DFT results

SnPbSrF6 (P-1) by r2SCAN+rVV10 => mean atomic volume 17 Å³ per atom
Rh3Pa3Sb4 (I-43d) by r2SCAN+rVV10 => mean atomic volume 22 Å³ per atom
NbSe2Cl2 (P-1) by DFT (PBE) => enthalpy of formation -1.0 eV atom⁻¹
CoLiF4 (Cmmm) by r2SCAN+U => total magnetic moment per atom 0.0 μB/atom
BaGaGeH (P3m1) by DFT (PBEsol) => calculated density 5.691 g/cm³, a-axis lattice constant 4.311 Å, unit cell dimension c 5.087 Å [expt.: a = 4.334, c = 5.189 Å (diffraction)]
fcc Cu, at p = 4.5 GPa by MEAM (force field) => mean atomic volume 11 Å³ per atom [expt.: Cu (Fm-3m) at ambient pressure: volume = 11.58 Å³/atom (diffraction)]
CsCdAsO4 (Cc) by r2SCAN meta-GGA => calculated density 4.64 g/cm³, formation energy with respect to competing phases 22 meV atom⁻¹, atomization energy per atom 3.90 eV atom⁻¹
PdClF (P2_1) by HSE06 hybrid DFT => calculated smallest direct gap 2.71 eV
Re2HfSi (Fm-3m) by r2SCAN meta-GGA => mean atomic volume 15 Å³ per atom
rutile TiO2 (P4_2/mnm) by DFT (PBEsol) (remark: doubtful) => low-frequency dielectric constant 450 [expt.: static permittivity = 100 (rutile, static)]
AlZn2NaTe4 (I-4) by r2SCAN meta-GGA => calculated density 4.60 g/cm³, formation energy with respect to competing phases 66 meV atom⁻¹, atomization energy per atom 2.72 eV atom⁻¹
Sr2HgS3 (C2/m) by r2SCAN meta-GGA => calculated E_gap 2.9 eV
Ca2LaAl3 (Cmcm) by DFT (PBE) => calculated density 2.93 g/cm³, formation energy with respect to competing phases 65 meV atom⁻¹, atomization energy per atom 3.33 eV atom⁻¹, density of states at the Fermi energy 0.64 per eV per atom
full-Heusler AlAu2Sc by DFT (PBEsol) => bulk modulus B_0 132 GPa
InBN2 (P-4m2) by DFT (PBEsol) => harmonic mean of the directional hole effective masses 0.294 mₑ, shear modulus (VRH average) 113.6 GPa, Hill-averaged Young's modulus 290.6 GPa, elastic stiffness constant C11 397.7 GPa, elastic stiffness constant C12 73.37 GPa
BaCO3 (R3m), +1.5% uniaxial strain parallel to [0001] by r2SCAN meta-GGA => harmonic mean of the directional hole effective masses 2.593 mₑ
Zn2RaAs2 (I4/mmm) by r2SCAN+rVV10 => calculated density 7.15 g/cm³, formation energy with respect to competing phases 6 meV atom⁻¹, atomization energy per atom 3.01 eV atom⁻¹
α-cristobalite SiO2 (P41212) by DFT (PBE) => calculated E_gap 5.5 eV [expt.: SiO2 (amorphous, fused silica): band gap = 8.9 eV]
Sc2Sr3O5Cl2 (I4/mmm) by r2SCAN0 => calculated E_gap 7.0 eV
body-centered cubic Mo, biaxially strained by +1.6% in the (001) plane, cell otherwise fixed by DFT-LDA => ab-plane ρ × λ 6.128 10⁻¹⁶ Ω m², ρλ along the c-axis 5.937 10⁻¹⁶ Ω m²
ThMn12B6 (C2/m) by r2SCAN meta-GGA (remark: the magnetic order is undecided) => largest atomic magnetic moment 2.88 μB, magnetisation μ_0M 0.00 T, magnitude of the spin polarization at the Fermi level 0.0 %, energy of the lowest non-ferromagnetic order relative to the ferromagnetic state -114 meV per magnetic atom
Al3P2As (I-4m2) by DFT (PBE) => harmonic mean of the directional hole effective masses 0.313 mₑ, shear modulus (VRH average) 45.86 GPa, Hill-averaged Young's modulus 114.6 GPa, elastic stiffness constant C11 146.1 GPa, elastic stiffness constant C12 28.08 GPa
FeBiSc2O6 (R3) by DFT (PBEsol) => highest spin magnetic moment among all atomic sites 3.932 μB
β-Mg2Si, -2.4% uniaxial strain parallel to [111] by r2SCAN meta-GGA => strain energy 4.735 meV atom⁻¹, σ (uniaxial, tension positive) -3.035 GPa